RuH (ruthenium monohydride) (Fm-3m, #225) | GGA-PBE | crystallographic density D_x 10.62 g/cc | energy above the convex hull of competing phases 128 meV atom⁻¹ | cohesion energy 4.39 eV atom⁻¹ | N(E_F) 0.58 per eV per atom
SnCl2 (tin dichloride) (Amm2, #38) | optB86b-vdW | crystallographic density D_x 4.11 g/cc; vs measured: SnCl2 (Pnma): density 3.9 g/cm³ (298 K)
GdNi2B2 (C2/c) | r²SCAN | crystallographic density D_x 8.07 g/cc | energy above the convex hull of competing phases -34 meV atom⁻¹ | cohesion energy 5.69 eV atom⁻¹ | N(E_F) 0.43 per eV per atom
NiMnI2 (R3m, #160) | HSE06 | computed minimum direct band gap 1.29 eV
Ca2MgTe2I2 (R-3m), temperature: 300, carriers: holes, doping: 19 | AMSET in r2SCAN with spin-orbit coupling | p-type Seebeck coefficient S (10¹⁹ cm⁻³, 300 K, AMSET) 341 μV K⁻¹
FeSi (F-43m) | LDA (remark: doubtful: the gap is so narrow that the bands may be crossed or inverted) | computed minimum direct energy gap 0.226 eV; vs measured: FeSi (cubic FeSi (B20), P213): smallest direct gap 0.07 eV (single crystal, 7 K, spectroscopic ellipsometry)
C15 ZrMo2 (Fd-3m), +2.4% biaxial strain in the (001) plane | r²SCAN | c-axis resistivity scaling figure of merit (ρ_0λ) 12.54 10⁻¹⁶ Ω m² | total energy per atom referenced to zero strain 15.05 meV atom⁻¹ | average of the two in-plane principal stresses (tension taken as positive) 5.316 GPa
BAsF6 (R-3) | HSE06 | computed minimum direct band gap 6.44 eV
Ga4P3As (P-4m2) | LDA (remark: doubtful) | ε_∞ (isotropic average) 11.68 | long-wavelength index of refraction (isotropic average) 3.418
hexagonal magnesium diboride | PET-OMAD-S (machine-learned potential) | modulus of rigidity (Hill average) 121.8 GPa | VRH Young's modulus 288.7 GPa | C11 442.8 GPa | C12 77.37 GPa | C13 16.39 GPa | C33 305.4 GPa; vs measured: shear modulus 115.3 GPa (ceramic, resonant ultrasound spectroscopy), Young's modulus 272.5 GPa (ceramic, resonant ultrasound spectroscopy)
Li2BaCd2Ge2 (R-3m, #166) | isotropic Eliashberg theory in r2SCAN | isotropic Eliashberg T_c (r2SCAN) 0.0 K
KO3Br (R3m, #160) | GGA-PBEsol | electron effective mass m* 0.65 m0
CsTaO3 (cesium metatantalate) (P4/nmm, #129) | r²SCAN | computed minimum direct band gap 2.57 eV
Ca3GeAs (Pm-3m, #221) | r²SCAN | average volume per atom 33 Å3/atom
Ba2MnRhO6 (C2/m, #12), double counting: following, kelvin: 600 | PBEsol+DMFT at 600 K, paramagnetic | paramagnetic DFT+DMFT gap 0.0 eV | maximum single-axis long-lived local moment of the paramagnetic phase from DMFT 2.7 μB | largest DMFT instantaneous on-site magnetic moment (z component) 3.01 μB
orthorhombic stannous selenide (Pnma, #62) | vdW-DF-cx | computed minimum direct band gap 0.54 eV; vs measured: smallest direct gap 1.05 eV (orthorhombic layered Pmcn, 300 K, polarised white-light reflection/transmission)
SrSO4 (strontium sulphate) (I-42m, #121) | HSE06 | computed bandgap 7.5 eV
Cs2Hg2ZnPo4 (C222) | r2SCAN+rVV10 | formation energy -0.5 eV atom⁻¹
CrAt3 (P-31c, #163) | r2SCAN+rVV10 | net magnetization 0.8 μB/atom
CH3SI (P2_1, #4) | rev-vdW-DF2 | net magnetization 0.0 μB/atom
KH2AsO4 (potassium arsenate monobasic) (Fdd2, #43) | HSE06 | formation energy -1.4 eV atom⁻¹; vs measured: KH2AsO4 (I-42d): formation enthalpy -271.5 kcal/mol (298 K)
Cu2MnAl Heusler alloy (Fm-3m, #225) | GGA-PBE | net magnetization 0.9 μB/atom; vs measured: saturation moment per atom 1 μB (extrapolated to 0 K)
BaRhSb (P2_13, #198) | r²SCAN | formation energy -0.9 eV atom⁻¹
Tl3TaS4 (R32, #155) | HSE06 | computed minimum direct band gap 3.45 eV; vs measured: Tl3TaS4 (I-43m): band gap 2.7 eV (optical absorption edge)
CoNi4Ga6 (P4/mmm, #123) | r²SCAN | crystallographic density D_x 8.49 g/cc | cohesion energy 3.98 eV atom⁻¹ | N(E_F) 0.52 per eV per atom
γ-titanium monoaluminide, +1.5% isotropic strain within the (001) plane | GGA-PBEsol | intrinsic resistivity at 300 K 20 μΩ·cm; vs measured: unstrained TiAl (phase not stated): resistivity 48.5 μΩ cm (fused sample)
BaSbO3Br (R-3, #148) | r²SCAN | crystallographic density D_x 4.97 g/cc | energy above the convex hull of competing phases 11 meV atom⁻¹ | cohesion energy 4.59 eV atom⁻¹
Ta2TeS4 (P-3m1, #164) | r2SCAN+rVV10 | spontaneous magnetization 0.12 T | modulus of the electron spin polarization P(E_F) 51 % | magnetic energy difference ΔE = E_other − E_FM (lowest-energy other order) 6 meV per magnetic atom
LiIn3Br6 (P2_1/c, #14) | DD-RSH-CAM with spin-orbit coupling | computed bandgap 2.9 eV
Li3Be2I7 (C2/m, #12) | r²SCAN | crystallographic density D_x 3.79 g/cc | energy above the convex hull of competing phases 56 meV atom⁻¹ | cohesion energy 2.73 eV atom⁻¹
LaPtAs (P6_3/mmc, #194) | HSE06 | computed bandgap 0.0 eV
ε-HfH2 (I4/mmm) | GGA-PBEsol | average volume per atom 8 Å3/atom; vs measured: volume 8.79 Å³/atom (diffraction)